Calculated properties

layered alpha-AlLiO₂ (under 1.5 GPa pressure) was studied in PBEsol, where its calculated electronic band gap equals 6.44 eV.
Within r2SCAN+U, orthorhombic V₂NaF₆ (Pmn2₁) is found to have a calculated electronic band gap of 0.17 eV.
Within r2SCAN, LiTlZn2O4 (I-42m) is found to have a calculated electronic band gap of 0.75 eV.
monoclinic CuLi₄SbO₅ (C2/m) was studied in DD-r2SCANH with spin-orbit coupling, where its calculated electronic band gap equals 4.59 eV.
orthorhombic Pd₂AgBr₅ (Fdd2) (spin-unpolarized) was studied in r2SCAN+rVV10, where its calculated electronic band gap equals 0.79 eV.
Within HSE06, PrVO4 (I41/amd) (remark: 4f levels left out) is found to have a calculated electronic band gap of 4.53 eV. Experimentally, it has a band gap of 3.06 eV (optical absorption).
rhombohedral AlBAs₂ (R3m) was studied in PBE, where its calculated electronic band gap equals 0.44 eV.
Within HSEsol, Cs2CdSnSe4 (I-42m) is found to have a calculated electronic band gap of 2.65 eV.